Calculated properties

compound & space group & system & measured & theory & remark & result \\
\hline
Pb3WO6 & R3 & - & - & HSE06 & - & calculated E_g^dir 3.22 eV \\
Ti2PtAl & I4/mmm & - & - & PBE & doubtful: it includes the strain energy of another functional's geometry & E_f -0.67 eV atom⁻¹ \\
Hf(CN2)2 & P2/m & - & - & r²SCAN+rVV10 & - & E_f -0.53 eV atom⁻¹ \\
Na3Br3(ClO2)2 & C2/m & - & - & r2SCAN & - & calculated density 2.88 g/cc; decomposition energy (negative if stable) 277 meV per atom; E_coh 2.50 eV atom⁻¹ \\
ErNb4C5 & R-3m & - & - & PBEsol & 4f moments left out & magnetic moment per atom 0.00 μB per atom \\
CdZn2Al2O6 & R3m & - & - & PBEsol & - & calculated band gap 0.68 eV \\
anatase-type SnO2 & - & cell parameters taken from ZrO2 & unstrained SnO2 (rutile, P42/mnm): band gap = 3.5 eV & PBE & - & calculated direct band gap 1.726 eV \\
U3Si2 & P4/mbm & no spin & U3Si2 (tetragonal, P4/mbm): formation enthalpy = -170.3 kJ/mol & r2SCAN & - & E_f -0.11 eV atom⁻¹ \\
KNa2Sb & Fm-3m & at 6 GPa & KNa2Sb (cubic, AlCu2Mn type, Fm-3m): band gap = 1.0 eV (p-type) & GW (G₀W₀@PBE) & - & calculated direct band gap 2.769 eV \\
Pb2SnIF5 & Cm & - & - & r²SCAN+rVV10 & - & calculated density 7.26 g/cc; decomposition energy (negative if stable) -10 meV per atom; E_coh 3.99 eV atom⁻¹ \\
hexagonal diamond Si & P63/mmc & +3% biaxial strain in the (10-10) plane, other dimensions held & - & GFN1-xTB (tight binding) & - & energy difference ΔE with respect to the unstrained lattice 21.73 meV per atom; mean biaxial stress (tension positive) 4.687 GPa \\
Hf3Ni3Sb4 & Amm2 & - & - & r²SCAN+rVV10 & - & bulk modulus B_0 102 GPa \\
B2 CsBr & - & - & highest zone-centre phonon = 76.39 cm⁻¹ (measured phonon dispersion) & LDA & without LO-TO splitting & top zone-centre optical mode 84 cm-1 \\
NaZr2AsTe2 & R-3m & - & - & PBEsol with the coupling to phonons & - & linear specific heat coefficient 5.88 mJ/(mol K²) \\
PbSnO2 & P4/nmm & two-dimensional (2D) nanosheet, 3-layer & - & revPBE+D3(BJ) & - & cleaving energy 0.65 J/m2 \\
ZrMnCoIr & F-43m & double counting: fixed, kelvin: 600 & - & PBEsol+DMFT at 600 K with a fixed double counting, paramagnetic & - & gap in the paramagnetic DMFT spectral function 0.0 eV; largest long-lived local moment along one axis in paramagnetic DMFT 3.9 Bohr magnetons; largest DMFT instantaneous on-site magnetic moment (z component) 4.01 Bohr magnetons \\
Pd5CdSe & P4/mmm & neutral antisite Se on the Cd sublattice, supercell size: 28 atoms & - & r2SCAN & - & electronic density of states near the Fermi level (within about 0.4 eV) 0.471 states/eV per atom \\
CsTa(PO4)2 & P21/m & gap: G0W0 & - & the Bethe-Salpeter equation (on r²SCAN's bands) & - & BSE binding energy of the lowest singlet exciton 1.332 eV; energy separation from S_1 to the first bright excitonic state 47 meV; energy spacing from the lowest singlet exciton (S_1) to the first nondark one 47 meV; total oscillator strength density of the lowest-lying bright exciton 0.23 per nm³; oscillator strength of the first bright exciton along its strongest polarization direction 0.7 per nm³; exciton singlet–triplet splitting 285.9 meV \\
WSi3C4 & P3m1 & - & - & GFN1-xTB (tight binding) & - & elastic tensor component C33 401.5 GPa; elastic tensor component C44 78.69 GPa; Poisson's ratio (Voigt–Reuss–Hill average) 0.281; polycrystalline longitudinal sound velocity 7.579 km s⁻¹; polycrystalline transverse sound velocity 4.180 km s⁻¹; Debye characteristic temperature from elastic data 607.8 K \\
RbFeCrSe2 & I-4m2 & - & - & HSE06 & - & calculated band gap 1.17 eV \\
ThAlSiC2 & P3m1 & - & - & vdW-DF-cx & - & calculated density 7.85 g/cc; D(E_F) 0.29 per eV per atom \\
Ni2ZnGe & Fm-3m & - & - & r2SCAN & - & calculated density 8.99 g/cc; decomposition energy (negative if stable) 48 meV per atom; E_coh 3.87 eV atom⁻¹; D(E_F) 0.44 per eV per atom \\
tetragonal Mo2B & I4/mcm & - & - & r2SCAN & - & spectral width of the hyperbolic region 0.00 eV; chroma C* 3; L* colour parameter 80; a* -2; b* 2; minimum plasma energy over polarizations 5.57 eV \\
Ta2Si & I4/mcm & at 16 GPa & - & PET-OMAD-S (machine-learned potential) & - & volume 14.7 Å^3/atom \\
Tl2PbTe2 & R-3m & - & - & r²SCAN+rVV10 & - & E_f -0.39 eV atom⁻¹ \\
Li3Bi & Pm-3n & - & Li3Bi (Fm-3m): density = 5.06 g/cm³ & PBE & - & calculated density 4.93 g/cc; decomposition energy (negative if stable) 20 meV per atom; E_coh 2.36 eV atom⁻¹ \\
Sr2ZrSnO6 & P4/mmm & - & - & mBJ & doubtful & directional harmonic mean hole mass ⟨1/m_h*⟩⁻¹ 1.732 m₀ \\
AcRu2As2 & I4/mmm & - & - & linear response in PBEsol & - & λ_e-ph 0.74 \\
BaZr2SnO6 & R3m & - & - & r2SCAN & - & ε_∞ (r2SCAN) 4.90 \\
CsLuSn2O6 & P63/mcm & - & - & r2SCAN & - & E_f -2.27 eV atom⁻¹ \\
KNa2B3O6 & C2/c & - & - & PBEsol, harmonic & - & softest optical mode frequency at q = 0 in GGA-PBEsol (negative if unstable) 69 cm-1; PBEsol maximum zone-center phonon frequency without the nonanalytic term 1532 cm-1; lowest phonon frequency at cell-doubling q-points (PBEsol, negative if imaginary) -17 cm-1; highest phonon frequency calculated with PBEsol 1538 cm-1 \\
TcRh2 & R-3m & - & - & r2SCAN & - & volume 13.8 Å^3/atom \\